A F_S center in orthorhombic AsInS3 (Cmc21, #36) (site 4a at 0 0.41 0.32) was studied in r2SCAN+rVV10 with HSE06 band edges, where its trap level Et − Ev (-1/+1) equals 1.03 eV and its trap depth Ec − Et (-1/+1) equals 0.46 eV.

Within r²SCAN, tetragonal CoCu2NPd (P4/mmm, #123) (-1.5% biaxial strain in the (001) plane) (remark: doubtful: the cells may be in different spin or electronic states, so their differences needn't come from the stated change) is found to have an εzz (z normal to the (001) plane) of 1.958 %.

Te on In's site in InAlTe3 (Cc) was studied in DD-RSH-CAM (remark: further charges may be stable), where its trap level Et − Ev (-3/-1) equals 1.51 eV and its trap depth Ec − Et (-3/-1) equals 0.32 eV.

monoclinic Ge3Mg2O8 (C2/m, #12) was studied in r²SCAN, where its thermal expansion coefficient along the a axis at 300 K equals 12.9 10⁻⁶/K, its axial thermal expansivity (1/b)(db/dT) at 300 K equals 7.9 10⁻⁶/K and its coefficient of thermal expansion (CTE) in the c direction at 300 K equals 2.7 10⁻⁶/K.

Ag2BaSrSb2 (P-4m2) was studied in r²SCAN, where its ρ_calc equals 5.625 g cm⁻³, its nearest-neighbor distance averaged over all atoms equals 3.183 Å, its a equals 5.224 Å, its length of lattice vector c equals 7.401 Å and its mean distance between the silver site and the 4 closest atoms equals 3.202 Å.

Within PBEsol, tetragonal PdTiZr (P4/nmm, #129) (+1.6% biaxial strain in the (001) plane, other dimensions held) is found to have a near-Fermi-level density of states (DOS, window half-width ≈ 0.2 eV) of 0.820 states/eV per atom, a strain energy per atom of 8.030 meV/atom and an average in-plane stress (tensile positive) of 4.603 GPa.

SrCr2O4 (Pnma) was studied in r2SCAN+U, where its mean atomic volume equals 11.0 Å3/atom. In the lab, SrCr2O4 (Pmmn) shows a volume of 12.51 Å³/atom (diffraction).

Within r²SCAN, ZrMn2Ga4 (I4/mmm) is found to have a d ln μ/d ln V of the magnetic moment μ of 1.05 and a bulk modulus (K) of 96.3 GPa.

Within Boltzmann equation in the hybrid HSE06, tetragonal Ag2CdO4 (I41/amd, #141) is found to have a relative coherence contribution to the lattice thermal conductivity at 300 K (BTE, HSE06) of 3.78 %, a ratio of largest to smallest principal lattice thermal conductivity at 300 K from the phonon Boltzmann equation at the HSE06 level of 8.97, a phonon thermal conductivity κph in the direction where it is lowest, from the Boltzmann equation with HSE06 at 300 K of 2.52 W/(m K), a mean relative phonon linewidth at 300 K (BTE, HSE06) of 1.65 % and a HSE06 lattice thermal conductivity κ_lat at 300 K, averaged over x, y and z of 15.93 W/(m K).

Within r²SCAN, cubic Cu7LaO12 (Im-3, #204) is found to have an energy above the ground-state hull of 4 meV/atom, a cohesive energy of the solid of 4.30 eV atom⁻¹ and a ρ_calc of 6.65 g cm⁻³.

A V_N center in monoclinic C17H17NO4Zn (C2, #5) was studied in DD-RSH-CAM, where its trap level Et − Ev (0/+1) equals 1.42 eV, its trap depth Ec − Et (0/+1) equals 5.56 eV, its trap level Et − Ev (-1/0) equals 4.95 eV and its trap depth Ec − Et (-1/0) equals 2.03 eV.

monoclinic C12H16MgO8 (P21/c, #14) was studied in r2SCAN+rVV10 shifted to the HSE06 gap, where its threshold energy for direct absorption of 1 per micrometer equals 4.66 eV, its calculated onset energy in excess of the band gap Eg equals 0.04 eV, its threshold energy for direct absorption of 10 per micrometer equals 4.66 eV, its α_dir(589 nm) equals 0.00 per μm and its maximum theoretical PV efficiency for a 0.5-micrometer-thick absorber (direct absorption only) equals 0.0 %.

Within r²SCAN, orthorhombic Mg2S4Zr (Cmcm, #63) is found to have a 44 component of the elastic stiffness tensor in Voigt notation of 31.9 GPa, a 55 component of the elastic stiffness tensor in Voigt notation of 40.8 GPa and a 66 component of the elastic stiffness tensor in Voigt notation of 45.0 GPa.

Within r2SCAN+rVV10 with HSE06 band edges, a V_As center in orthorhombic As2InK2Li (Cmce, #64) (site 8f at 0 0.1 0.23, in the growth that favours it most) (remark: further charges may be stable) is found to have an E_form (EF at midgap) of 0.86 eV.

GeSb2Se4 (R3m) was studied in r2SCAN+rVV10, where its average Ge vibrational frequency ωav equals 122 cm⁻¹, its average Sb vibrational frequency ωav equals 94 cm⁻¹ and its average Se vibrational frequency ωav equals 116 cm⁻¹.

C40 tantalum digermanide was studied in r²SCAN, where its percentage lattice strain Δa/a at 1% volume dilatation equals 0.38 and its Δc/c (%) per 1% ΔV/V equals 0.24.

Within r²SCAN, orthorhombic Ba2Ga5Pt3 (Ibam, #72) is found to have a bare plasma frequency ωpl of 2.94 eV, a root mean square (RMS) electron velocity on the Fermi surface of 4.10 ×10⁵ m/s, a product of resistivity and mean free path of 25.4 ×10⁻¹⁶ Ω m², a lowest Drude plasma frequency of 2.16 eV, a ħω_p (max) of 3.40 eV and a figure of merit ρλ along the optimal transport axis of 18.6 ×10⁻¹⁶ Ω m².

monoclinic Br5LiNp (C2/c, #15) was studied in r2SCAN+U, where its ⟨q_Bader⟩(Li) equals 0.90 e, its ⟨q_Bader⟩(Np) equals 2.19 e and its ⟨q_Bader⟩(Br) equals -0.62 e.

Within r²SCAN, tetragonal FeMnZn6 (P4/mmm, #123) is found to have a mean atomic volume of 13.4 Å3/atom.

orthorhombic Fe2MgY6 (Immm, #71) was studied in r²SCAN, where its ⟨q_Bader⟩(Y) equals 0.93 e, its ⟨q_Bader⟩(Mg) equals -1.46 e and its ⟨q_Bader⟩(Fe) equals -2.05 e.

Holes in rhombohedral LiO6Sr3Ta (R-3c, #167) was studied in HSE06 + spin-orbit coupling, where its (S²σ/τ)_max at T = 300 K equals 15 ×10¹⁰ W/(m K² s), its (S²σ/τ)_max at T = 600 K equals 23 ×10¹⁰ W/(m K² s) and its (S²σ/τ)_max at T = 900 K equals 24 ×10¹⁰ W/(m K² s).

Within r²SCAN, orthorhombic Ag2Eu (Imma, #74) is found to have a net magnetic moment μ of 2.37 Bohr magnetons per atom.

Within r²SCAN, hexagonal C2Mn4SnZn (P-6m2, #187) is found to have a D(EF) of 0.35 per eV per atom.

hexagonal BaCs6O4 (P63mc, #186) was studied in r2SCAN+rVV10, where its nearest-neighbour Ba–O distance equals 2.46 Å and its nearest-neighbour Cs–O distance equals 2.82 Å.